Calculated properties

| compound | space group | case | theory | remark | result | lab value |
|---|---|---|---|---|---|---|
| orthorhombic Ti₂CrSi₆ | C222 | - | r²SCAN | - | perceptual lightness L* 76; CIELAB a* 1; CIELAB b* 2; chroma in the CIE L*a*b* colour space 2 | - |
| rhombohedral Fr₂KVF₆ | R-3m | - | r²SCAN+U | - | computed minimum direct band gap 1.90 eV; computed E_gap with SO coupling 1.88 eV | - |
| hexagonal PrCuSi | P6₃/mmc | - | r²SCAN | - | V/N 20.8 Å³/atom | volume 20.35 Å³/atom (diffraction) |
| triclinic AgV₂O₆ | P-1 | at T = 600 K | r²SCAN | - | heat-carrier mean free path (median) 3.5 nm; median vg of heat-carrying phonons 2.9 km s⁻¹; median phonon scattering time for heat-carrying modes 1.6 ps | - |
| BaRh(BO3)2 | R-3 | - | r²SCAN | - | 2p orbital population per O atom (occupied states) 5.0; centroid of the occupied O 2p PDOS (E_VBM = 0) -3.81 eV | - |
| orthorhombic Ce₃AlS₆ | Cmc2₁ | - | r²SCAN shifted to the HSE06 gap | - | computed absorption threshold measured from the band-gap energy 0.01 eV; threshold energy for direct absorption of 10 per micrometer 4.77 eV; absorption coefficient at 589 nm from direct transitions 0.00 per μm; photovoltaic efficiency limit of a 0.5 μm film from direct optical transitions 7.2 % | - |
| rhombohedral Sr₂CuAu₆Si | R-3m | - | r²SCAN | - | 3d orbital population per Cu atom (occupied states) 9.8; Cu 3d-band center vs. EF (occupied states) -2.85 eV; 5d orbital population per Au atom (occupied states) 9.8; Au 5d-band center vs. EF (occupied states) -4.84 eV; 3p orbital population per Si atom (occupied states) 3.4; Si 3p-band center vs. EF (occupied states) -4.40 eV | - |
| Th(CN2)2 | Fddd | - | r²SCAN+rVV10 | - | magnetization M 0.00 μB/atom | - |
| RuCu2Ag | F-43m | - | GGA-PBEsol | - | average DOS within approximately ±0.2 eV of the Fermi level 1.232 states/eV per atom; ⟨vF⟩ 1.576 10⁵ m/s; near-EF spin polarization -67.98 %; highest spin magnetic moment among all atomic sites 1.155 Bohr magnetons | - |
| monoclinic ScNb₅Ru₆ | P2/m | - | r²SCAN | - | ε″ (interband, 0.5 eV) 54; ε″ (interband, 0.75 eV) 42; ε″ (interband, 1 eV) 43; ε″ (interband, 1.25 eV) 35; ε″ (interband, 1.5 eV) 31; ε″ (interband, 2 eV) 28 | - |
| knorringite (Mg₃Cr₂Si₃O₁₂) | - | - | r²SCAN+U | - | magnesium electric field gradient (Vzz) -0.97 ×10²¹ V/m²; EFG asymmetry parameter η at the Mg site 0.28; absolute value of the nuclear quadrupole coupling constant of magnesium 4.65 MHz; highest NQR transition frequency for Mg 1.38 MHz; chromium electric field gradient (Vzz) -0.014 ×10²¹ V/m²; EFG asymmetry parameter η at the Cr site 0.00 | - |
| orthorhombic MgCdHgS₃ | Imm2 | - | HSEsol | - | computed electronic band gap 1.96 eV | - |
| tetragonal Sr₄PdPt | I4₁/amd | - | r²SCAN | - | σ_abs/V for a small spherical nanoparticle in water at λ = 400–700 nm 45 μm²/μm³; σ_abs/V for a small spherical nanoparticle in water at λ = 700–1350 nm 5.4 μm²/μm³ | - |
| La2Ni3CuAs4 | P-4m2 | - | r²SCAN | - | Cu 3d-band center vs. EF (occupied states) -3.46 eV; 4s orbital population per As atom (occupied states) 1.6; As 4s-band center vs. EF (occupied states) -11.66 eV; 4p orbital population per As atom (occupied states) 3.7; As 4p-band center vs. EF (occupied states) -4.02 eV | - |
| triclinic C₂₀H₂₄CuN₁₈O₈ | P-1 | - | r²SCAN+rVV10 | - | 3d orbital population per Cu atom (occupied states) 9.2; centroid of the occupied Cu 3d PDOS (E_VBM = 0) -2.27 eV; 2p orbital population per C atom (occupied states) 2.7; centroid of the occupied C 2p PDOS (E_VBM = 0) -5.09 eV; 2p orbital population per O atom (occupied states) 4.6; centroid of the occupied O 2p PDOS (E_VBM = 0) -3.45 eV | - |
| tetragonal K₂InGaO₄ | I-4 | - | r²SCAN | - | indium electric field gradient (Vzz) 7.65 ×10²¹ V/m²; EFG asymmetry parameter η at the In site 0.00; absolute value of the nuclear quadrupole coupling constant of indium 143 MHz; highest NQR transition frequency for In 23.8 MHz; gallium electric field gradient (Vzz) 4.15 ×10²¹ V/m²; EFG asymmetry parameter η at the Ga site 0.00 | - |
| AlN | - | Hf–Y complex (Hf_Al–Y_Al) | HSE | - | complex binding energy for (Hf_Al–Y_Al)• formed from Hf_Al• + Y_Al× (positive if bound) 0.00 eV; complex binding energy for (Hf_Al–Y_Al)× formed from Hf_Al× + Y_Al× (positive if bound) 0.41 eV; complex binding energy for (Hf_Al–Y_Al)′ formed from Hf_Al′ + Y_Al× (positive if bound) 0.69 eV | - |
| tetragonal ordered HfIn₀.₈Al₀.₂ | P4/mmm | - | r²SCAN | metallic, and in good metals electrons carry most of the heat | B/G ratio 1.74; longitudinal sound velocity vL 4.17 km s⁻¹; vt 2.38 km s⁻¹; Debye velocity 2.65 km s⁻¹; Debye temperature θD 287 K; amorphous limit of the lattice thermal conductivity 0.66 W m⁻¹ K⁻¹ | - |
| trigonal In₂SeS₂ | P-3m1 | - | r²SCAN+rVV10 | - | computed electronic band gap 0.65 eV | - |
| monoclinic C₄H₁₆Cl₂N₂O₁₀ | P2₁/c | - | r²SCAN+rVV10 | - | energy above the convex hull 584 meV/atom; cohesive energy (E_coh) 3.61 eV/atom; density 1.83 g/cm³ | - |
| KCeCuTe3 | Cmcm | - | HSE | - | computed minimum direct band gap 1.37 eV; computed E_gap with SO coupling 0.96 eV; computed lowest direct energy gap with spin–orbit effects 1.16 eV | - |
| monoclinic Ba₂CdRuO₆ | C2/m | - | r²SCAN | - | barium electric field gradient (Vzz) -0.76 ×10²¹ V/m²; EFG asymmetry parameter η at the Ba site 0.87; absolute value of the nuclear quadrupole coupling constant of barium 4.33 MHz; highest NQR transition frequency for Ba 2.42 MHz; cadmium electric field gradient (Vzz) 0.26 ×10²¹ V/m²; EFG asymmetry parameter η at the Cd site 0.25 | - |
| tetragonal FrK₂TaPo₄ | I-42m | - | r²SCAN+rVV10 | - | 3p orbital population per K atom (occupied states) 6.0; centroid of the occupied K 3p PDOS (E_VBM = 0) -14.27 eV; 5d orbital population per Ta atom (occupied states) 3.7; centroid of the occupied Ta 5d PDOS (E_VBM = 0) -1.86 eV; 6p orbital population per Po atom (occupied states) 4.7; centroid of the occupied Po 6p PDOS (E_VBM = 0) -1.49 eV | - |
| Sr3LaSb3 | Cc | - | HSE | - | computed electronic band gap 1.12 eV | - |